r²SCAN+rVV10 gives MgZnMo2N4 (P-3m1) a calculated smallest valence-to-conduction band gap at the same k-point of 1.968 eV. r2SCAN gives Ge3N2O3 (#63) (constrained to the Ti3N2O3 lattice) a calculated smallest valence-to-conduction band gap at the same k-point of 1.656 eV. evGW@r²SCAN predicts that Mg4SeTe3 (#121) ((001) biaxial strain, ε = +1.6%) has a calculated smallest valence-to-conduction band gap at the same k-point of 3.910 eV. r2SCAN predicts that GaBAs2 (#115) (under an applied pressure of 3 GPa) has a calculated smallest valence-to-conduction band gap at the same k-point of 0.903 eV. DD-PBE0 gives Se4O9 (R-3) a calculated smallest valence-to-conduction band gap at the same k-point of 3.272 eV. N12-SX predicts that a (010) slab of CdHg2S2Se (#36) (3.6-Å-thick slab) has a calculated smallest valence-to-conduction band gap at the same k-point of 2.028 eV. HSE06 gives P2-type sodium cobalt oxide (+4.5% shear deformation between [1-100] and [0001]) (remark: doubtful: two programs disagree under PBEsol) a calculated smallest valence-to-conduction band gap at the same k-point of 4.164 eV. HSE06 gives the mercury zinc selenide HgZn3Se4 (#38) a calculated smallest valence-to-conduction band gap at the same k-point of 1.402 eV. SCAN0 gives the tungsten aluminum oxide WAlO4 (#12) a calculated smallest valence-to-conduction band gap at the same k-point of 3.387 eV. HSE06 gives the lead zinc tin selenide Pb2ZnSnSe4 (#166) (constrained to the Pb2CdSnSe4 lattice) a calculated smallest valence-to-conduction band gap at the same k-point of 0.449 eV. PBEsol predicts that NaGeO6I (#149) has a calculated smallest valence-to-conduction band gap at the same k-point of 2.735 eV. LDA predicts that MnSe (P-3m1) (+2% biaxial strain in the (0001) plane) has a calculated smallest valence-to-conduction band gap at the same k-point of 1.113 eV. As measured, MnSe (F-43m) has a band gap of 3.4 eV (film).